Calculated properties

Compound  Space group  System  measured  Method  Remark  Result
Co2 Mg3 Sc4  P2/m, No. 10  -  -  r2SCAN meta-GGA  -  mean Bader charge (Sc) 1.20 e; mean Bader charge (Mg) 0.12 e; mean Bader charge (Co) -2.56 e
O6 Pb2 Ti1 Zr1  I4mm, No. 107  -  PbZr0.5Ti0.5O3 (perovskite, P4mm): electronic permittivity = 5.64 (film, spectroscopic ellipsometry)  r2SCAN meta-GGA  -  mean electronic permittivity 6.00; mean polar phonon 50 meV; mean phonon 36 meV
MgNi3Zn2  P4/mmm  -  -  r2SCAN meta-GGA  -  volume 12.3 Å³/atom
Au2 O4 Sr1  I4₁/a, No. 88  point defect Sr_Au, μi fixed by the host's decomposition phases  -  r2SCAN with HSE06 band edges  further charges may be stable  formation energy with Fermi level in mid gap 1.82 eV
Al3 Ru1 Sn2 Ti3  P-62m, No. 189  -  -  r2SCAN meta-GGA  -  density 5.821 g/cm³; mean distance to the nearest neighbour 2.587 Å; lattice constant a 6.856 Å; lattice constant c 3.945 Å; mean distance from the Ti site to its 11 nearest neighbours 2.992 Å
Y4ZnSn3  Pmm2  -  -  r2SCAN meta-GGA  -  resistivity times mean free path along worst axis 57.9 ×10⁻¹⁶ Ω m²; spin polarisation of current 15 %
kyanite (Al₂SiO₅)  -  point defect V_Al, Wyck. 2i, x/a = 0.04, y/b = 0.32, z/c = 0.3  -  HSE06 hybrid DFT  -  emission width at 300 K (electron capture at charge -2) 0.85 eV
Sc5Sb2P  Pnma  -  -  r2SCAN meta-GGA  -  volume 21.6 Å³/atom
As2 Ni3  Ibam, No. 72  -  -  r2SCAN meta-GGA  -  electrons per atom (filled shells, Ni 3d) 8.9; band centre from the Fermi level (filled shells, Ni 3d) -2.12 eV; electrons per atom (filled shells, As 4s) 1.7; band centre from the Fermi level (filled shells, As 4s) -11.70 eV; electrons per atom (filled shells, As 4p) 3.6; band centre from the Fermi level (filled shells, As 4p) -4.46 eV
As1 Ge1 P2 Sn2  Fmm2, No. 42  -  -  r2SCAN meta-GGA  -  reflectance (450 nm) 63 %; reflectance (550 nm) 53 %; reflectance (633 nm) 51 %; reflectance (650 nm) 51 %
Hf1 Ni1 Zr2  Cmcm, No. 63  -  -  r2SCAN meta-GGA  -  reflectance (450 nm) 55 %; reflectance (550 nm) 58 %; reflectance (633 nm) 60 %; reflectance (650 nm) 61 %
benitoite (BaTiSi₃O₉)  -  -  bulk modulus = 117.9 GPa (benitoite, low-pressure hexagonal, single crystal, single-crystal X-ray diffraction compression)  optB88-vdW  -  bulk modulus 115 GPa
Cd7 Te8 Zn1  F-43m, No. 216  point defect Cd_Zn, at the allowed chemical potentials that minimize its formation energy  -  r2SCAN+rVV10 with HSE06 band edges  Its formation energy is below zero at every Fermi level, so either the crystal takes up this defect in bulk, or a competing phase that would limit it isn't listed  formation energy with Fermi level at valence band top (charge 0) -0.13 eV
SrPtCuAs2  P4/nmm  -  -  r2SCAN meta-GGA  -  states at Fermi level with spin-orbit coupling 0.26 per eV per atom
S1 Se1 W1  P-3m1, No. 164  evaluated at temperature T = 300 K  -  r2SCAN+rVV10  -  cubic forces at classical thermal displacements percent of harmonic 12; four phonon percent of heat carrying phonons scattering 4; tunnelling percent of conductivity 0.00
cadmium fluoride (111) (fluorite type)/copper(111) interface  -  -  -  r2SCAN+rVV10  this method failed a lab check: a work of adhesion's change between two substrates  work of separation 0.80 J/m²; work of adhesion (at most twice the metal's surface energy) 0.80 J/m²; contact angle 125 degrees